At the DFT (r2SCAN) level, Bi2Ti4O11 in C2/m (remark: has imaginary modes) shows a most negative vibrational frequency of the lattice of -51 cm^-1, a maximum phonon wavenumber of 966 cm^-1 and a maximum ω_LO(Γ) of 966 cm^-1.
At the DFT (r2SCAN) level, LaMg4Sn2 in P42/mnm, #136 shows an unscreened plasma frequency of 3.91 eV, a root mean square (RMS) electron velocity on the Fermi surface of 7.03 ×10⁵ m/s, a ρ_0λ product of 24.4 ×10⁻¹⁶ Ω m², a minimum plasma energy ħω_p of 3.63 eV, a maximum plasma energy ħω_p of 4.42 eV and a ρλ product along the best axis of 19.4 ×10⁻¹⁶ Ω m².
According to r²SCAN with HSE06 band edges, a titanium antisite on the zinc site in ZnTi(BO3)2 in P21/c, #14 (at the chemical potential limit most favorable to the defect) (remark: further charges may be stable) has a formation energy at the VBM for charge state +2 of -6.52 eV and a formation energy at the VBM for charge state +1 of -3.49 eV.
According to r²SCAN+rVV10, K3Bi3SnS8 in R-3m, #166 has an in-plane (ab) electron effective mass of 0.49 mₑ and an effective mass of electrons along the crystallographic c axis of 0.70 mₑ.
As measured, Mn3Sn (P63/mmc) has a C13 of 18.1 GPa (hexagonal kagome, antiferromagnetic, single crystal, 300 K, resonant ultrasound spectroscopy), a C33 of 165.3 GPa (hexagonal kagome, antiferromagnetic, single crystal, 300 K, resonant ultrasound spectroscopy) and a C44 of 52 GPa (hexagonal kagome, antiferromagnetic, single crystal, 300 K, resonant ultrasound spectroscopy). According to DFT (r2SCAN), D019 Mn3Sn has a C11 of 137 GPa, a C12 of 46.2 GPa, a C13 of 38.6 GPa, a C33 of 168 GPa and a C44 of 46.1 GPa.
At the DFT (r2SCAN) level, Fe2Al in I41/amd, #141 shows an average Bader charge of Fe of -0.60 e and an average Bader charge of Al of 1.20 e.
According to r²SCAN+rVV10 with HSE06 band edges, tetragonal HgCdTe2 (100) [zincblende (110)] on top of cubic SiGe (110) has a VBO (film relative to the substrate) of -0.64 eV and a CBO (film relative to the substrate) of -1.21 eV.
At the DFT (r2SCAN) level, Ca3TeO4Br2 in Amm2, #38 shows a m*_DOS (electrons) of 1.1 mₑ, an effective DOS N_c (T = 300 K) of 3e+19 per cm³, an energy of the next conduction band above the lowest one of 0.33 eV, a hole effective mass m_p* of 3.5 mₑ, a hole density-of-states effective mass of 5.0 mₑ and an effective density of states in the valence band at 300 K of 2.8e+20 per cm³.
At the DFT (r2SCAN) level, La3Si4 in Immm, #71 shows an unscreened plasma frequency of 3.22 eV, a root mean square (RMS) electron velocity on the Fermi surface of 4.19 ×10⁵ m/s, a ρ_0λ product of 21.8 ×10⁻¹⁶ Ω m², a minimum plasma energy ħω_p of 2.51 eV, a maximum plasma energy ħω_p of 3.87 eV and a ρλ product along the best axis of 16.3 ×10⁻¹⁶ Ω m².
At the vdW-DF2 level, ZrNi2In5 in I4/mmm, #139 (under biaxial strain of +0.5% in the (001) plane) shows a calculated E_g of 0.00 eV.
According to MACE-MPA-0 (machine-learned potential), CdZn8 in I4/mmm has a lowest zone-center optical phonon frequency (negative if imaginary) of 44.57 cm^-1.
At the DFT-PBEsol level, Al5P2As3 in I-4m2 (+2% biaxial strain in the (110) plane, other dimensions held) shows an ε(0) of 11.5.